First-principles data

compound; symmetry; system; experiment; theory; remark; result
Heusler GaMnCo2; Fm-3m, no. 225; (001) plane strained biaxially by +3.6%; unstrained GaMnCo2 (L21 full Heusler, Fm-3m): saturation moment per atom 1 μB (single crystal, SQUID magnetometry); WC; -; magnetic moment 1.0 μB per atom
nickel aluminum silicide Ni4AlSi; Pmc21, no. 26; -; -; r²SCAN; -; "nearest neighbours (Ni–Si) 2.29 Å; nearest neighbours (Ni–Al) 2.39 Å"
SnBrCl; Pnma, no. 62; -; -; r²SCAN+rVV10; -; "vibrational free energy (50 K) 18 meV/atom; vibrational free energy (100 K) 10 meV/atom; vibrational free energy (200 K) -20 meV/atom; vibrational free energy (298 K) -62 meV/atom; vibrational free energy (600 K) -235 meV/atom; vibrational free energy (1000 K) -525 meV/atom"
magnesium mercury sulfide Mg3HgS4; P-43m, no. 215; O_i; -; r²SCAN, against HSE06's band edges; -; "defect's donor level, below the conduction-band bottom 2.38 eV; defect's acceptor level, above the valence-band top 2.26 eV; defect's deepest level, from the nearer band edge 0.71 eV"
CaO(100) [Fm-3m]/Ca3PN(100) [Pm-3m] interface; -; -; -; r²SCAN+rVV10 with HSE06 band edges; -; "valence offset (film less substrate) -2.86 eV; conduction offset (film less substrate) 0.835 eV"
Ti6TaIn5; Cmmm; -; -; r²SCAN; -; "states at the Fermi level per eV per atom of its element (Ti 3d) 0.75; states at the Fermi level per eV per atom of its element (Ta 5d) 0.64; states at the Fermi level per eV per atom of its element (In 5s) 0.011; states at the Fermi level per eV per atom of its element (In 5p) 0.15"
alpha-PbO; P4/nmm; interstitial Li, in the growth that favours it most; -; r²SCAN+rVV10 with HSE06 band edges; -; "formation energy with Fermi level at valence band top (charge +1) 0.10 eV; formation energy with Fermi level at valence band top (charge 0) 1.98 eV"
intermetallic LaScAl2; P4/mmm, no. 123; -; -; r²SCAN; -; "absorption of a small sphere in water (400 to 700 nm) 14 μm²/μm³; absorption of a small sphere in water (700 to 1350 nm) 3.6 μm²/μm³"
UHTeBr; R3m, no. 160; -; -; r²SCAN+rVV10; -; states at Fermi level with spin-orbit coupling 0.06 per eV per atom
RuSi; Cmcm; -; RuSi (phase not stated): formation enthalpy -67 kJ/mol (298 K); r²SCAN; -; formation energy -0.1 eV per atom
scandium tungsten molybdenum boride ScWMoB6; R3m, no. 160; -; -; Meep, on r²SCAN; -; "contrast of the mask's dense lines 97.4 %; mask's difference in best focus between two pitches 5.7 nm"
K5AgO2Se; P4/mmm; on the lattice of K5AgO2Po; -; mBJ; -; electron effective mass 0.71 electron masses
magnesium manganese hafnium selenide MgMnHfSe4; Imma, no. 74; -; -; r²SCAN; -; "field gradient Vzz (Mg) 0.63 ×10²¹ V/m²; field gradient's asymmetry (Mg) 0.88; quadrupole coupling size (Mg) 3.02 MHz; highest NQR line (Mg) 0.814 MHz; field gradient Vzz (Mn) 3.09 ×10²¹ V/m²; field gradient's asymmetry (Mn) 0.07"
zirconium tungsten cobalt silicide ZrWCoSi2; I-4m2, no. 119; -; -; rMS-RPBEl; -; "density of states within about 0.2 eV of the Fermi level 0.659 states/eV per atom; spin polarisation near the Fermi level -15.89 %; largest spin moment on one atom 1.301 μB"
intermetallic Ti3Ir2Pt; P4/mmm, no. 123; (001) plane strained biaxially by +1.2%; -; HISS+SOC; -; "density of states within about 0.2 eV of the Fermi level 0.538 states/eV per atom; mean in-plane stress, positive in tension 5.419 GPa"
intermetallic BaMgZn2Al; I4mm, no. 107; -; -; r²SCAN; -; "wavelength (dip in reflectance) 470 nm; reflectance (dip in reflectance) 52 %"
HfPd7; Fm-3m; -; -; r²SCAN; -; volume 15 Å³ per atom
intermetallic Ti3Co5Al4; Pmm2, no. 25; (010) plane strained biaxially by +4.5%; -; GGA-PBEsol; -; "longest distance from Al to its first shell of neighbours 3.607 Å; strain normal to the (010) plane -3.653 %"
Mg4GaSn5; P4/mmm; +3% uniaxial strain along [110], other dimensions held; -; r²SCAN; -; "reflectance at 589 nm 71.83 %; refractive index at 589 nm 2.459; extinction coefficient at 589 nm 4.791; refractive index at 193 nm 0.238; extinction coefficient at 193 nm 1.999"
thulium molybdenum oxide Tm2Mo2O7; I41/a, no. 88; -; -; r²SCAN+U; 4f moments left out; magnetic moment 0.4 μB per atom
AmMn4LaCa2O12; Pm, no. 6; -; -; r²SCAN+U; -; states at the Fermi level 0.24 per eV per atom
yttrium cobalt tin germanide YCo4Sn2Ge4; I-42m, no. 121; -; -; r²SCAN; -; states at the Fermi level 0.36 per eV per atom
C14H24AuKN2O6S2; P-1, no. 2; -; -; r²SCAN+rVV10 shifted to the HSE06 gap; -; "refractive index at 589 nm (at 37° from a) 1.60; refractive index at 589 nm (at 34° from b) 1.69; refractive index at 589 nm (at 35° from c) 1.81"
potassium beryllium phosphide K4BeP2; R-3m, no. 166; -; -; r²SCAN+rVV10; -; "electron mass (in the ab plane) 0.33 m_e; electron mass (along c) 0.35 m_e"
copper zinc bromide Cu2ZnBr4; P-42m, no. 111; -; -; GFN1-xTB (tight binding); without LO-TO splitting; highest zone-center phonon 189 cm⁻¹
C13H10BrN3O2; P-1, no. 2; -; -; r²SCAN+rVV10 shifted to the HSE06 gap; -; "refractive index at long wavelengths 1.88; electronic permittivity 3.52; refractive index at 589 nm 1.96; birefringence at long wavelengths 0.620; birefringence at 589 nm 0.746; Abbe number 13"
MgAu2Sn; Cmcm; -; -; r²SCAN; -; "field gradient Vzz (Mg) 0.29 ×10²¹ V/m²; field gradient's asymmetry (Mg) 0.80; quadrupole coupling size (Mg) 1.39 MHz; highest NQR line (Mg) 0.379 MHz; field gradient Vzz (Sn) 7.92 ×10²¹ V/m²; field gradient's asymmetry (Sn) 0.70"
cobalt scandium chloride CoScCl; P-3m1, no. 164; -; -; r²SCAN+rVV10; -; "density 3.99 g/cm³; energy above competing phases 83 meV/atom; cohesive energy 4.70 eV/atom; states at Fermi level 0.15 per eV per atom"
intermetallic Zr5Ta; P-62m, no. 189; -; -; r²SCAN; -; "density 7.846 g/cm³; mean distance to the nearest neighbour 3.089 Å; lattice constant a 5.524 Å; lattice constant c 5.103 Å; mean distance from the Zr site to its 12 nearest neighbours 3.174 Å"
(100)-oriented PbZn16Si16Sb31 surface; C2, no. 5; -; -; r²SCAN; -; surface energy 0.7 J/m²
Ti4C2PSe; P-6m2, no. 187; -; -; PET-OMAD-S (machine-learned potential); -; bulk modulus 177 GPa
iron antimonide FeSb4; C2221, no. 20; -; -; r²SCAN; -; electron effective mass 1.10 electron masses